Computed values

monoclinic ZrHf2S2Se4 [C2, monoclinic] by DFT-PBEsol -> theoretical bandgap 0.47 eV
rhombohedral MgSnSe2 [R-3m, rhombohedral] by DFT-r2SCAN -> theoretical bandgap 0.60 eV
trigonal Tl2MgTe2 [P-3m1, trigonal] by HSE06 with spin-orbit coupling -> theoretical bandgap 0.00 eV
Sr2HfTe4 [Pbam], (010) surface, 6.6 Å film by N12-SX -> theoretical bandgap 1.31 eV
monoclinic ordered Cs0.5Li1.5NpS3 [C2/m, monoclinic] by DFT-HSE06 -> theoretical bandgap 2.06 eV
Ce4WO10 [I4/m] by r²SCAN+U -> theoretical bandgap 1.21 eV
monoclinic Ag2VPO6 [C2/m, monoclinic] by DFT-PBEsol -> theoretical bandgap 1.43 eV
tetragonal MgIn2GeN4 [I-42m, tetragonal], ε_biax = -1.5% in the (100) plane, all other strains zero by DFT-r2SCAN -> theoretical bandgap 1.35 eV
monoclinic ordered Zr0.5Ti0.5S2 [C2/m, monoclinic] by DFT-HSE06 -> theoretical bandgap 1.11 eV
orthorhombic Hf2IrPdSi2 [Pmc2_1, orthorhombic], 1:1 superlattice by optB86b-vdW -> theoretical bandgap 0.00 eV
trigonal ordered Mg0.25Hg0.25Zn0.5Se [P3m1, trigonal] by AM05 -> theoretical bandgap 0.46 eV
monoclinic Cu2ZnSiTe3S [Cm, monoclinic] by DFT-HSE06 -> theoretical bandgap 1.11 eV
orthorhombic BaB2S6 [Cmce, orthorhombic] by DFT-HSE06 -> theoretical bandgap 3.60 eV
monoclinic In6Te5S [Cm, monoclinic] by GW (G0W0@r²SCAN) -> theoretical bandgap 1.20 eV
tetragonal carbon dioxide [P4_2/mnm, tetragonal], relaxed from P41212 by rev-vdW-DF2 -> theoretical bandgap 6.36 eV
monoclinic K2NaAgAl4S8 [P2_1/c, monoclinic] by DFT-HSE06 -> theoretical bandgap 3.82 eV
tetragonal V2Al [I4/mmm, tetragonal] by DFT-HSE06 -> theoretical bandgap 0.00 eV
monoclinic ordered In0.2Al0.8N [P2_1, monoclinic] by r²SCAN+rVV10 -> theoretical bandgap 3.40 eV [experiment: In0.2Al0.8N (alloy, P63mc): band gap = 4.24 eV (film, along c, 300 K, spectroscopic ellipsometry)]
indium(III) antimonide, +2.4% uniaxial strain parallel to [001] by DFT-HSE06 -> theoretical bandgap 0.18 eV [experiment: unstrained InSb (zincblende, F-43m): band gap = 0.18 eV (298 K)]
triclinic In2AsPSe6Te2 [P1, triclinic] by HLE16 -> theoretical bandgap 0.98 eV
monoclinic yttrium oxyfluoride [P2_1/c, monoclinic] by GW (G0W0@r²SCAN) -> theoretical bandgap 7.51 eV [experiment: YOF (R-3m): band gap = 7.2 eV (powder)]
olivine-type sodium fluoroberyllate by DFT-HSE06 -> theoretical bandgap 9.14 eV
triclinic KPbPtBr6 [P1, triclinic] by DFT-HSE06 -> theoretical bandgap 1.49 eV
InAl4N2P3 [R3m], -1% biaxial strain in the (0001) plane by GW (G0W0@r²SCAN) -> theoretical bandgap 0.87 eV